DFT (r2SCAN) run on Sm2Ti2O7 [Fd-3m], (110) surface finished: surface energy = 1.22 J/m^2
PBEsol with the coupling to phonons run on Tl₂Au [I4/mcm, no. 140] finished: Sommerfeld coefficient = 4.43 mJ/(mol K²)
LDA (VWN) run on 2H-SnS2 [P-3m1], -1% biaxial strain in the (0001) plane finished: hole effective mass m_h* harmonically averaged over directions = 0.814 m_e
DFT (r2SCAN) run on ThFe2B6 [Immm] finished: incompressibility = 227 GPa
GFN1-xTB (tight binding) run on alpha-Ti finished: volume per atom = 18.3 Å³ per atom; vs measured: volume = 17.66 Å³/atom (diffraction)
r²SCAN+rVV10 run on CoCuO₃ [R-3, no. 148] finished: largest site-resolved magnetic moment = 0.83 μB, saturation magnetic polarisation J_s = 0.00 T, lowest energy among non-FM spin configurations, referenced to FM = -31.4 meV per magnetic atom
DFT-PBEsol run on zinc-blende AlP finished: VRH Poisson's ratio = 0.276, polycrystalline longitudinal sound velocity = 7.938 km/s, isotropic aggregate V_S = 4.416 km/s, Debye temperature from elastic constants = 535.2 K; vs measured: Debye temperature = 687 K (300 K)
r²SCAN+rVV10 run on CaLaAs [P4/nmm] finished: density ρ = 5.11 g/cm3, energy relative to competing phases = 117 meV/atom, atomization energy per atom = 4.27 eV atom⁻¹, density of states at the Fermi level = 0.34 per eV per atom
DFT-PBEsol run on In₃AuYb₃Ge₂ [P-62m, no. 189] finished: direction-averaged CLTE (PBEsol, full QHA, T = 300 K) = 18.9 ppm/K
r²SCAN+rVV10 run on DyB₂O₄I [P-1, no. 2] (remark: 4f moments left out) finished: magnetization M = 0.00 μ_B/atom
PET-OMAD-S (machine-learned potential) run on Al2NP [R-3m] finished: formation energy from the elements = -0.56 eV atom⁻¹
DFT (r2SCAN) run on antifluorite Na₂Se [Fm-3m, no. 225] finished: density ρ = 2.66 g/cm3, energy relative to competing phases = -242 meV/atom, atomization energy per atom = 2.83 eV atom⁻¹; vs measured: density = 2.62 g/cm³ (298 K), cohesive energy = 2.72 eV per atom (heats of formation)
DFT-PBEsol run on ordered Sc₀.₅Al₀.₅N [R-3m, no. 166], (0001) biaxial strain, ε = -0.8% finished: volume per atom = 9.6 Å³ per atom
DFT-PBEsol run on wurtzite SiC, shear strain of +1.5% between the [0001] and [11-20] directions finished: hole effective mass m_h* harmonically averaged over directions = 0.701 m_e, strain energy = 1.084 meV/atom, τ = 2.259 GPa; vs measured: unstrained SiC (6H, P63mc): hole mass = 1 m_e
DFT (LDA) run on MoSTe [R3m, no. 160], 2D sheet, 1-layer finished: cleaving energy = 0.30 J/m^2
DFT (r2SCAN) run on UB₁₂ [Fm-3m, no. 225] finished: density ρ = 5.93 g/cm3, energy relative to competing phases = -61 meV/atom, atomization energy per atom = 6.41 eV atom⁻¹, density of states at the Fermi level = 0.28 per eV per atom; vs measured: density = 5.85 g/cm³ (cubic, theoretical (X-ray) density)
DFT-PBEsol run on SrCdGe [P-6m2] finished: frequency of the lowest Γ-point optical mode (negative values denote imaginary frequencies) = 47.87 cm⁻¹, phonon resistivity ρ_ph perpendicular to c at T = 300 K = 78.90 micro-ohm cm, e-ph resistivity at 300 K (I ∥ c) = 95.63 micro-ohm cm, electron-phonon coupling constant λ = 0.573, mean free path of electrons at 300 K = 3.528 nm
a calculation of effective masses (r²SCAN on HSE06's structure, without spin-orbit coupling) run on In₂MgSe₄ [R-3m, no. 166] (remark: or more) finished: hole effective mass in the heaviest direction = 50 m_e
r²SCAN+rVV10 run on PdNa₂As₂ [P2₁/c, no. 14] finished: volume per atom = 19.8 Å³ per atom
DFT (r2SCAN) run on Co₂NbTaB₄ [Pmc2₁, no. 26] finished: magnetization M = 0.00 μ_B/atom
DFT (r2SCAN) run on BeMnF4 [I41/amd] finished: computed bandgap = 4.76 eV
DFT-PBEsol run on hcp Hf [P63/mmc] finished: density of states within about 0.2 eV of the Fermi energy = 0.794 states/eV per atom, G_Hill = 55.61 GPa, isotropic Young's modulus in the Voigt–Reuss–Hill (VRH) scheme = 143.7 GPa, elastic constant C11 = 189.4 GPa, elastic constant C12 = 76.51 GPa, elastic constant C13 = 74.27 GPa; vs measured: shear modulus = 56 GPa (hcp, polycrystal, 298 K), Young's modulus = 138 GPa (hcp, 294 K), C11 = 188.1 GPa (hexagonal, single crystal, 298 K), C12 = 77.2 GPa (single crystal, 298 K), C13 = 65.8 GPa (hcp, single crystal, 73 K, contains 4.1 mass% Zr)
DFT-PBEsol run on NbTi₂CN₂ [I4mm, no. 107] finished: ρ_0λ within the basal plane = 6.210 10⁻¹⁶ Ω m², ρλ figure of merit for c-axis transport = 16.08 10⁻¹⁶ Ω m², VRH Poisson's ratio = 0.226, polycrystalline longitudinal sound velocity = 9.409 km/s, isotropic aggregate V_S = 5.599 km/s, Debye temperature from elastic constants = 858.5 K
r²SCAN+U run on Mo₂MnO₄ [P2/m, no. 10] finished: largest site-resolved magnetic moment = 4.15 μB, saturation magnetic polarisation J_s = 0.00 T, lowest energy among non-FM spin configurations, referenced to FM = -176 meV per magnetic atom